Computed values

Formula  Symmetry  Case  Theory  Result  lab value
IrTa3S6  P6322  -  r²SCAN  average volume per atom 17.2 Å³ per atom  -
KBrO3  R3m  -  r²SCAN  magnetization M 0.00 μB/atom  -
Mg2Si  Fm-3m  +1.6% uniaxial strain along [111]  PBE  theoretical E_g 0.15 eV  unstrained Mg2Si (antifluorite, Fm-3m): band gap = 0.77 eV (0 K, indirect)
Na3AuSe2  R-3c  -  r²SCAN  theoretical E_g 2.39 eV  -
Cs2Ge2Se5  C2/c  -  r2SCAN+rVV10  theoretical E_P at the smallest direct gap 0.00 eV  -
IrGe  Pnma  -  PBE  average volume per atom 16.0 Å³ per atom  volume = 15.37 Å³/atom (diffraction)
Li2MgSiS4  Pmn2_1  -  r²SCAN  formation energy -1.34 eV/atom  -
SbF3  Imm2  -  HSE06+D3  formation energy -2.34 eV/atom  SbF3 (orthorhombic, Ama2): formation enthalpy = -915.5 kJ/mol, or -2.372 eV/atom (298 K)
EuCu2Ge2  I4/mmm  -  r²SCAN  formation energy -0.48 eV/atom  -
MnB2O4  I-4  double counting: following, kelvin: 600  PBEsol+DMFT at 600 K  DMFT magnetic-ion character of the band-edge states (lesser of the two edge values, 0 if there is no gap or a broad band defines it) 62 %; average long-lived magnetic moment of the Mn atoms from DMFT 4.9 μ_B  -
rock-salt BaS  Fm-3m  -  GLLB-SC  orientationally averaged effective hole mass (harmonic average) 0.693 m_e  -
KIO3  I-42m  -  r²SCAN  calculated density 3.99 g/cm^3; formation energy ΔE_cp relative to the most competing phases 5 meV/atom; cohesion energy 3.12 eV/atom  KIO3 (triclinic, P1): density = 3.89 g/cm³
Ba2Mg2WSb2O12  P312  temperature: 300  Boltzmann equation in PET-MAD, on a structure that the potential relaxed and DFT didn't  average phonon thermal conductivity at 300 K from Boltzmann transport with an ML potential 3.41 W m-1 K-1; largest principal value of the lattice thermal conductivity tensor at 300 K (machine learning interatomic potential, phonon BTE) 4.35 W m-1 K-1; LTC in the most thermally resistive direction at 300 K from the phonon Boltzmann equation with MLIP force constants 1.52 W m-1 K-1; ratio of maximum to minimum directional lattice thermal conductivity at 300 K from the Boltzmann transport equation with a machine learning interatomic potential 2.87; average lattice thermal conductivity without isotope scattering at 300 K from the Boltzmann transport equation with a machine-learned interatomic potential 3.43 W m-1 K-1; average fractional linewidth Γ/ω at T = 300 K from the phonon BTE with an ML potential 1.9 %  -
(C4H8O2)(Br2)  C2/m  -  r2SCAN+rVV10  magnetization M 0.00 μB/atom  -
Ca2Cd3GeP2  P6_3/mmc  -  r²SCAN  average volume per atom 23.2 Å³ per atom  -
FeIBrF  P-4m2  -  r2SCAN+rVV10  theoretical minimum direct energy gap 0.48 eV  -